compound & space group & system & measured & theory & remark & calculated band gap [eV] \\
\hline
Al3CrZr24N32 & Pm-3m & - & - & r2SCAN & - & 0.00 \\
SmZnAsO & P4/nmm, tetragonal & - & band gap = 1.9 eV (optical) & HSE06 & 4f levels left out & 1.77 \\
Sn3GeO8 & Immm & -2.4% biaxial strain in the (001) plane & - & WC & - & 1.58 \\
SrCaF4 & R-3m & - & - & GW (G₀W₀@r2SCAN) & - & 11.10 \\
La2Mo3O12 & P-421m & - & La2Mo3O12 (crystalline La2Mo3O12 with isolated MoO4 tetrahedra, C2/c): band gap = 3.6 eV (powder, diffuse reflectance) & HSE06 & - & 5.21 \\
tetragonal TlS & I4/mcm, tetragonal & - & band gap = 0.9 eV & vdW-DF-cx & - & 0.18 \\
Pb₂ScBiO₆ & Fm-3m, cubic & constrained to the Ba₂ScBiO₆ lattice & - & HSE06 & - & 3.40 \\
brannerite-type ZnV₂O₆ & - & under biaxial strain of +3% in the (010) plane & unstrained ZnV2O6 (C2/m): band gap = 2.09 eV (powder, diffuse reflectance) & r2SCAN0 & - & 4.77 \\
Ba₂TlTaO₆ & Fm-3m, cubic & - & - & PBE0 & - & 4.79 \\
NiPdGaF₆ & C2/c, monoclinic & - & - & HSE06 & - & 2.97 \\
Ba₂GeO₂S₂ & P2₁/m, monoclinic & - & - & GW (G₀W₀@r2SCAN) & - & 4.89 \\
Th2SbON & P3m1 & - & - & HSE06 & - & 0.24 \\